compound, symmetry, system, method, remark, result, experimental value
4H-SiC/a-Ti0.9Tb0.1O1.95 interface, -, -, dielectric-dependent PBE0, a learned potential made the glass; 4f levels left out, theoretical insulator band gap 4.704 eV, -
molybdenum sulfide MoS2, "P63/mmc, No. 194", "fluorine atom occupying a sulfur lattice site, in the growth limit that most favours this defect", r2SCAN+rVV10 with HSE06 band edges, "The perfect crystal gains by a distortion that a defect or a carrier set off in another calculation, so it is probably unstable at 0 K, and these numbers are for the undistorted form", defect formation energy at mid-gap 1.36 eV, -
Zr3Te(110) grown on SrF2(110), -, -, r2SCAN+rVV10, this method failed a lab check: work of separation, work of separation 1.07 J m⁻², -
ordered Sn0.5Ge0.5Sb, "R-3m, No. 166", -, r2SCAN+rVV10, -, "tin 5s occupation number per atom 1.6; tin 5s band centre (filled states only, Fermi level at zero) -6.95 eV; tin 5p occupation number per atom 2.4; tin 5p band centre (filled states only, Fermi level at zero) -3.52 eV; germanium 4s occupation number per atom 1.6; germanium 4s band centre (filled states only, Fermi level at zero) -8.00 eV", -
orthorhombic Sb2Se3, -, structure from r2SCAN with the rVV10 vdW correction, evGW0, -, theoretical min. direct gap 1.52 eV, smallest direct gap 1.22 eV
beta-Ti4Bi2O11, -, "oxygen monovacancy, atomic position 4i: 0.06, 0, 0.67", r2SCAN with HSE06 band edges, "further charges may be stable; By its imaginary polar vibration the perfect crystal would distort at 0 K, and these numbers are for the undistorted form", (2+/0) level relative to the valence band maximum 2.89 eV; (2+/0) level's depth below the conduction band minimum 0.64 eV, -
BiPbS2F, "P4/nmm, No. 129", -, r2SCAN+rVV10, -, valence-band separation Ev1 − Ev2 0.00 eV, -
strontium neptunium sulfide Sr2NpS4, "Pbam, No. 55", -, r2SCAN+rVV10, -, opposite-spin valence band edge below the VBM 0.89 eV; absolute difference between majority- and minority-spin CBM energies 0.95 eV, -
strontium oxide SrO2, "I4/mmm, No. 139", +2% uniaxial strain parallel to [100], r²SCAN, -, theoretical electronic band gap 3.39 eV, -
Ru-Co-Ag compound RuCo3Ag, "R3m, No. 160", external pressure of 2 GPa, GGA-PBEsol, -, theoretical electronic band gap 0.00 eV, -
yttrium telluride YTe3, "Cmcm, No. 63", -, LDA, -, longitudinal sound velocity 3.44 km/s; vT 1.92 km/s; θ_Debye 198 K, "Debye temperature 184 K (in the charge-density-wave state, from the low-temperature heat capacity, on a single crystal)"
lanthanum zirconium nitride LaZr3N4, "Cmmm, No. 65", -, MACE-MPA-0 (machine-learned potential), -, wavenumber of the lowest-lying optical phonon at the Brillouin zone centre (negative if imaginary) 96.40 cm^-1, -
NbZnLaBaO6, "P1, No. 1", -, r²SCAN, signs depend on the cell's orientation, r33 (electronic contribution) -0.53 pm/V; r62 (electronic contribution) 0.52 pm/V; r61 (electronic contribution) -0.23 pm/V; r51 (electronic contribution) 0.31 pm/V; r22 (electronic contribution) 0.54 pm/V; r43 (electronic contribution) -0.28 pm/V, -
HfSTe, "P-3m1, No. 164", -, r2SCAN-L, doubtful, mean density of states in a window of roughly ±0.4 eV centred on EF 0.252 states/eV per atom, -
Si36.36N18.18O45.45 glass, -, "antimony atom occupying a silicon site, average over sites", HSE06, this method missed its lab check in oxides; a learned potential made the glass; HSE06 spreads holes too much in silica; only 3 of 6 sites gave a value, "vertical (Franck–Condon) -1 → 0 transition level above the VBM 0.96 eV; vertical transition level (-1 → 0), depth below the conduction band minimum 4.37 eV", -
m-HfO2, -, sulfur atom occupying an oxygen lattice site paired with a lutetium atom occupying a hafnium lattice site, HSE06, a level of Lu_Hf–S_O may be missing, "pairing energy (Fermi level in the middle of the gap, positive if bound) 0.19 eV; pairing energy (Fermi level at the conduction band minimum, positive if bound) 0.07 eV; pairing energy (neutral defects, positive if bound) 1.59 eV", -